Calculated properties

Task: estimate the r2SCAN with HSE06 band edges result for N_{O} in MgCaGe2O6 (C2/c) (8f (0.14, 0.03, 0.01)).
Answer: emission width at 300 K (electron capture at charge 0) 0.74 eV

Task: estimate the r2SCAN result for TaMnIrNi (Pmmm) (remark: doubtful).
Answer: volume 13.7 Å³ per atom

Q: What does r2SCAN give for ZnLuPO (R-3m) (+2.4% strain applied along the [0001] axis)?
A: The energy relative to the unstrained cell is 4.805 meV/atom and the uniaxial stress, positive in tension is 4.116 GPa.

Task: estimate the r2SCAN+rVV10 with HSE06 band edges result for I_{Se} in TeSe5 (C2) (4c site (0.11, 0.61, 0.34), most favorable growth conditions for this defect).
Answer: formation energy with Fermi level at valence band top (charge +1) 1.18 eV, formation energy with Fermi level at valence band top (charge 0) 2.02 eV, formation energy with Fermi level at valence band top (charge -1) 2.94 eV, formation energy with Fermi level at valence band top (charge -2) 4.34 eV and formation energy with Fermi level at valence band top (charge -3) 5.36 eV

Q: What does r2SCAN give for RhHfSi (Pnma)?
A: The unscreened plasma energy of free electrons is 2.96 eV, the least unscreened plasma energy over polarisations is 2.58 eV, the lowest plasmon is 20.67 eV, the sunlight absorbed by an opaque piece is 49 %, the daylight through a 10 nm film is 24 % and the width of hyperbolic range is 0.00 eV.

Task: estimate the r2SCAN result for Ag8Pd4Sr (I4/mmm).
Answer: mean Bader charge (Sr) 1.46 e, mean Bader charge (Pd) -0.33 e and mean Bader charge (Ag) -0.02 e

Q: What does r2SCAN with HSE06 band edges give for Ti_{i} in β-Ga2O3 (remark: further charges may be stable)?
A: The transition level above valence band (+2/+1) is 4.06 eV and the transition level below conduction band (+2/+1) is 0.12 eV.

Task: estimate the r2SCAN result for AlZnMg2 (Pmmm).
Answer: quadrupole coupling size (Zn) 2.27 MHz, highest NQR line (Zn) 0.665 MHz, field gradient Vzz (Al) -0.70 ×10²¹ V/m², field gradient's asymmetry (Al) 0.49, quadrupole coupling size (Al) 2.48 MHz and highest NQR line (Al) 0.714 MHz

Q: What does PBEsol+D3(BJ) give for B2AsN (P-4m2)?
A: The energy of mixing from BN and BAs in the F-43m structure is 708.8 meV/atom.

Q: What does r2SCAN shifted to the HSE06 gap give for TmSeO3F (P21/c) (remark: 4f levels left out)?
A: The onset of direct absorption at 1 per μm is 6.05 eV, the calculated onset above band gap is 0.19 eV, the onset of direct absorption at 10 per μm is 6.11 eV, the direct absorption at 589 nm is 0.00 per μm and the efficiency of an ideal solar cell 0.5 μm thick by direct absorption is 0.0 %.

Q: What does r2SCAN give for chalcopyrite CuGaS2 (I-42d) (remark: without LO-TO splitting)?
A: The highest zone-center phonon frequency is 361 cm⁻¹.
Measurements on it find a highest zone-centre phonon of 372 cm⁻¹ (chalcopyrite, Raman spectroscopy).

Task: estimate the r2SCAN result for a ScNi2/silicon(111) stack.
Answer: interface energy -0.36 J/m²